Simulation summary

At the r²SCAN level, Sn$_{2}$V$_{3}$Ta$_{3}$ (R32) shows an E above hull of 49 meV per atom, an atomisation energy per atom of 5.64 eV/atom, a density of states at the Fermi energy of 0.99 per eV per atom, a bare Sommerfeld coefficient of 18.64 mJ/(mol K²), a calculated density of 11.4 g/cm^3 and a heat of formation with spin-orbit effects included of -0.088 eV/atom.
At the r2SCAN+rVV10 level, BiBa$_{3}$O (Pm-3m) shows a C$_{V}$ at 50 K of 71.5 J/(mol K), a C$_{V}$ at 100 K of 100.5 J/(mol K), a C$_{V}$ at 200 K of 116.5 J/(mol K), a C$_{V}$ at 298 K of 121.0 J/(mol K), a C$_{V}$ at 600 K of 123.5 J/(mol K) and a C$_{V}$ at 1000 K of 124.5 J/(mol K).
According to r²SCAN, La2MnPd4As3 (P-4m2) has an E above hull of 87 meV per atom, an atomisation energy per atom of 4.56 eV/atom, a density of states at the Fermi energy of 0.44 per eV per atom, a bare Sommerfeld coefficient of 10.3 mJ/(mol K²) and a calculated density of 8.32 g/cm^3.
At the r²SCAN level, Pd2Pt2Au3 (C2/m) shows an E above hull of 69 meV per atom, an atomisation energy per atom of 4.27 eV/atom, a density of states at the Fermi energy of 0.92 per eV per atom, a bare Sommerfeld coefficient of 15.19 mJ/(mol K²), a calculated density of 17.6 g/cm^3 and a heat of formation with spin-orbit effects included of -0.020 eV/atom.
According to r²SCAN, Ca2ReN3 (C2/c) has an E above hull of 0.0 meV per atom, an atomisation energy per atom of 5.30 eV/atom, a density of states at the Fermi energy of 0.10 per eV per atom, a bare Sommerfeld coefficient of 1.38 mJ/(mol K²), a calculated density of 6.08 g/cm^3 and a heat of formation with spin-orbit effects included of -0.942 eV/atom.
Experiment gives NiAl (Pm-3m) a heat capacity of 45.9 J/(mol K) (300 K). According to r²SCAN, B2 NiAl (Pm-3m) has a C$_{V}$ at 50 K of 7.0 J/(mol K), a C$_{V}$ at 100 K of 22.2 J/(mol K), a C$_{V}$ at 200 K of 38.6 J/(mol K), a C$_{V}$ at 298 K of 44.2 J/(mol K), a C$_{V}$ at 600 K of 48.4 J/(mol K) and a C$_{V}$ at 1000 K of 49.4 J/(mol K).
In experiments on NbN (phase not stated) at ambient pressure, the standard entropy is 34.5 J/(mol K) (298 K). According to r²SCAN, WC-type NbN (at 5 GPa) has an absolute entropy at 298.15 K of 27.42 J/(mol K).
According to PBEsol+DMFT, Pt$_{4}$VSe$_{8}$Te$_{2}$ (P3m1) has an electronic specific-heat coefficient γ of 57.46 mJ/(mol K²).
At the r²SCAN level, Ni$_{2}$La$_{3}$Ca$_{2}$ (C2/m) shows an E above hull of 42 meV per atom, an atomisation energy per atom of 3.73 eV/atom, a density of states at the Fermi energy of 0.57 per eV per atom, a bare Sommerfeld coefficient of 9.38 mJ/(mol K²) and a calculated density of 4.87 g/cm^3.
At the r²SCAN level, Ca$_{5}$P$_{8}$ (C2/m) shows a C$_{V}$ at 50 K of 52 J/(mol K), a C$_{V}$ at 100 K of 153 J/(mol K), a C$_{V}$ at 200 K of 252 J/(mol K), a C$_{V}$ at 298 K of 287 J/(mol K), a C$_{V}$ at 600 K of 315 J/(mol K) and a C$_{V}$ at 1000 K of 321 J/(mol K).
According to r²SCAN, InCuMg$_{2}$ (P6$_{3}$/mmc) has an E above hull of 42 meV per atom, an atomisation energy per atom of 2.52 eV/atom, a density of states at the Fermi energy of 0.26 per eV per atom, a bare Sommerfeld coefficient of 2.48 mJ/(mol K²) and a calculated density of 4.92 g/cm^3.
According to r2SCAN+U, Co$_{3}$B$_{2}$O$_{6}$ (P2$_{1}$2$_{1}$2) has a C$_{V}$ at 50 K of 20 J/(mol K), a C$_{V}$ at 100 K of 70 J/(mol K), a C$_{V}$ at 200 K of 142 J/(mol K), a C$_{V}$ at 298 K of 183 J/(mol K), a C$_{V}$ at 600 K of 238 J/(mol K) and a C$_{V}$ at 1000 K of 258 J/(mol K).
At the r²SCAN level, WCu$_{6}$SiS$_{8}$ (P6$_{3}$mc) shows a C$_{V}$ at 50 K of 93 J/(mol K), a C$_{V}$ at 100 K of 202 J/(mol K), a C$_{V}$ at 200 K of 314 J/(mol K), a C$_{V}$ at 298 K of 354 J/(mol K), a C$_{V}$ at 600 K of 387 J/(mol K) and a C$_{V}$ at 1000 K of 395 J/(mol K).
According to PBEsol+DMFT, NbTa$_{5}$S$_{6}$ (P-31m) has an electronic specific-heat coefficient γ of 18.42 mJ/(mol K²).
According to PBEsol+DMFT, TaMo$_{2}$VS$_{8}$ (P3m1) has an electronic specific-heat coefficient γ of 18.89 mJ/(mol K²).
According to r²SCAN, Mg2Pd4Pt2P (I4/mmm) has an E above hull of 40 meV per atom, an atomisation energy per atom of 4.48 eV/atom, a density of states at the Fermi energy of 0.40 per eV per atom, a bare Sommerfeld coefficient of 8.46 mJ/(mol K²), a calculated density of 10.32 g/cm^3 and a heat of formation with spin-orbit effects included of -0.624 eV/atom.